First-principles data

formula, symmetry, case, method, remark, result, experiment
tetragonal Ru3MoV12, "P4/mmm, tetragonal", -, DFT-r2SCAN, -, bare Drude plasma energy 5.38 eV; unscreened plasma energy (minimum over polarisation directions) 4.93 eV; first (lowest) plasmon energy 10.74 eV; −ε_1/ε_2 at 633 nm 0.05; absorptance averaged over the solar spectrum in the opaque limit 34 %; visible transmittance T_vis at a film thickness of 10 nm 13 %, -
rhombohedral CdSc2O4, "R3m, rhombohedral", -, DFT-r2SCAN, -, total (electronic + ionic) dielectric constant 19, -
trigonal Th2N2S, "P-3m1, trigonal", free carriers (electrons), r2SCAN+SOC, -, peak thermoelectric power factor per relaxation time at room temperature for a thermopower magnitude of 100 μV/K or more 3.4 ×10¹⁰ W/(m K² s); peak thermoelectric power factor per relaxation time at 600 K for a thermopower magnitude of 100 μV/K or more 12 ×10¹⁰ W/(m K² s), -
triclinic WAgCa2O6, "P1, triclinic", -, DFT-r2SCAN, -, largest on-site spin moment (sphere-integrated) 0.40 μB, -
AlTi4N3(0001) (P63/mmc)/Ba2MgWO6(111) (Fm-3m) interface, -, -, r2SCAN+rVV10, this method failed a lab check: work of separation, interface separation energy 1.49 J/m2, -
SrPdSn2Ge, I4mm, -, DFT-r2SCAN, -, Fermi-level DOS projected onto Sr 4d orbitals (per eV per Sr atom) 0.20; Fermi-level DOS projected onto Pd 4d orbitals (per eV per Pd atom) 0.16; Fermi-level DOS projected onto Sn 5s orbitals (per eV per Sn atom) 0.053; Fermi-level DOS projected onto Sn 5p orbitals (per eV per Sn atom) 0.30; Fermi-level DOS projected onto Ge 4s orbitals (per eV per Ge atom) 0.023; Fermi-level DOS projected onto Ge 4p orbitals (per eV per Ge atom) 0.35, -
tetragonal BaLi2CsBr5, "P4/mmm, tetragonal", -, r2SCAN+rVV10, -, theoretical smallest valence-to-conduction band separation at the same k-point 4.74 eV, -
tetragonal Ga2NAs, "P-4m2, tetragonal", -, DFT-PBEsol, -, softest optical mode frequency at q = 0 (negative if unstable) 59.27 cm⁻¹, -
TiVRuSn, F-43m, "(110) surface, 6.7 Å film", DFT-PBEsol, -, E_surf 2.0 J/m2, -
Cu2ZnIn2S5, Cm, -, DFT-r2SCAN, -, heat of formation -0.7 eV atom⁻¹, -
triclinic C10H10N4O2S2, "P-1, triclinic", -, DFT-HSE06, -, theoretical smallest valence-to-conduction band separation at the same k-point 4.03 eV; theoretical E_g^SOC 3.96 eV, -
tetragonal Pt2FeW, "P4/mmm, tetragonal", -, DFT-r2SCAN, -, magnitude of the Fe spin magnetic moment with spin-orbit coupling 3.27 μB; magnitude of the Pt spin magnetic moment with spin-orbit coupling 0.19 μB, -
Al2AsP, P4/mmm, -, GFN1-xTB (tight binding), doubtful: the cell and its end members may not have kept one structure, excess enthalpy over a mechanical mixture of Fm-3m AlAs and Fm-3m AlP -42.95 meV atom⁻¹, -
monoclinic SnCdPb2Se2S2, "P2/m, monoclinic", "(2,2) superlattice", DFT-HSE06, doubtful: it includes the strain energy of another functional's geometry, heat of formation -0.5 eV atom⁻¹, -
Al3B2N4Sb, R3m, -, N12, -, atomic volume 11 A^3/atom, -
tetragonal Sr3GeO5, "P4/ncc, tetragonal", -, DFT-HSE06, -, theoretical smallest valence-to-conduction band separation at the same k-point 4.63 eV; theoretical E_g^SOC 4.63 eV, -
monoclinic CuZnS2O8, "P21/c, monoclinic", -, r2SCAN+U, -, antiferromagnetic-to-paramagnetic transition temperature 13 K; magnetic transition temperature (MFA) 25 K; Weiss constant θ -26 K; bandwidth of the spin-wave dispersion 13 meV; maximum magnon velocity v_max 8.3 km s⁻¹; lowest magnon propagation speed 0.79 km s⁻¹, -
cubic pyrochlore yttrium pyrogermanate, -, -, an optimally tuned hybrid with spin-orbit coupling, -, theoretical VBM–CBM gap 6.0 eV, -
tetragonal HgNa2O2, "I4/mmm, tetragonal", H_{i} center, DD-RSH-CAM, further charges may be stable, donor level (0/+) above E_v 3.59 eV; donor level (0/+) below E_c 1.01 eV; acceptor level (-/0) above E_v 4.01 eV; acceptor level (-/0) below E_c 0.59 eV, -
monoclinic Na2SnO3 (sodium stannate), "C2/c, monoclinic", -, GW (G₀W₀@r2SCAN), -, theoretical smallest valence-to-conduction band separation at the same k-point 5.35 eV; Z factor at the valence band edge 0.77; renormalisation factor Z at the conduction-band minimum 0.84; theoretical E_g^SOC 5.28 eV; theoretical direct band gap with SOC 5.35 eV, "band gap = 4.2 eV (powder, diffuse reflectance at room temperature)"
Cs2CrBr6, Fm-3m, +2% uniaxial strain along [110], DFT-PBEsol, -, atomic volume 32 A^3/atom, -
"Rb2PtS2(013) (Immm)/AlGaAs2(100) (P-4m2) [zincblende (110)] heterointerface, lattice match 4", -, -, r2SCAN+rVV10 with HSE06 band edges, -, ΔE_v (film relative to the substrate) -0.0554 eV; ΔE_c (film relative to the substrate) 0.605 eV, -
tetragonal NiIrW2, "P4/mmm, tetragonal", -, PET-OMat-S (machine-learned potential), -, elastic stiffness constant C44 174.8 GPa; Poisson's ratio (Voigt–Reuss–Hill average) 0.302; longitudinal wave velocity of the polycrystalline aggregate 5.022 km s⁻¹; transverse acoustic velocity v_T in polycrystalline form 2.675 km s⁻¹; Debye temperature from elastic constants 366.4 K, -
tetragonal Sn2Ir2Sr, "I4/mmm, tetragonal", -, DFT-r2SCAN, -, total DOS at the Fermi energy calculated with SOC 0.65 per eV per atom, -
monoclinic Ti2MgO4, "P21, monoclinic", -, r2SCAN+U, -, distance to the convex hull 59 meV atom⁻¹; mass density 3.98 g cm⁻³, "Ti2MgO4 (spinel, Fd-3m): density = 4.05 g/cm³ (pycnometry)"
CdPo, F-43m, -, r2SCAN+rVV10, -, reflectance at a wavelength of 450 nm 34 %; reflectance at a wavelength of 550 nm 39 %; reflectance at a wavelength of 633 nm 34 %; reflectance at a wavelength of 650 nm 33 %, -
triclinic Cr2Al16Y7Ca5Si2O48, "P1, triclinic", -, r2SCAN+U, -, number of 4d electrons per yttrium atom in filled states 1.1; Y 4d-band center vs. VBM (occupied states) -3.01 eV; number of 3p electrons per aluminum atom in filled states 0.7; Al 3p-band center vs. VBM (occupied states) -3.68 eV; number of 3d electrons per chromium atom in filled states 3.9; Cr 3d-band center vs. VBM (occupied states) -3.57 eV, -
tetragonal Cs8Fr, "I4/mmm, tetragonal", -, DFT-r2SCAN, -, average net Bader charge per Fr atom -0.45 e; average net Bader charge per Cs atom 0.06 e, -
trigonal YSiBO5, "P31, trigonal", -, DFT-r2SCAN, signs depend on the cell's orientation, r22 0.39 pm/V; r11 -0.38 pm/V; r51 0.34 pm/V; r41 -0.20 pm/V; r33 -0.17 pm/V; r13 -0.10 pm/V, -
tetragonal ZrMgN2, "I41/amd, tetragonal", -, DFT-r2SCAN, -, mass density 5.22 g cm⁻³; energy relative to competing phases -111 meV atom⁻¹; cohesive energy (E_coh) 5.85 eV atom⁻¹, -
monoclinic InGaZnO4 (IGZO), "P2/m, monoclinic", "F_{i}–Al_{Zn} complex, alloy in an ordered configuration", DFT-HSE06, the host may rearrange around Al_Zn–F_i(+1), magnetic moment (q = +1) 1 μB, -
monoclinic VS3O9, "Cc, monoclinic", -, r2SCAN+U, -, DOS effective mass m_d* of the conduction band 19 m₀; conduction-band effective DOS at room temperature 2e+21 per cm³; gap to the next-higher conduction band in the same spin channel 0.00 eV; hole effective mass m_h* 47 m₀; density of states effective mass of holes 16 m₀; hole effective density of states (Nv) at room temperature 1.6e+21 per cm³, -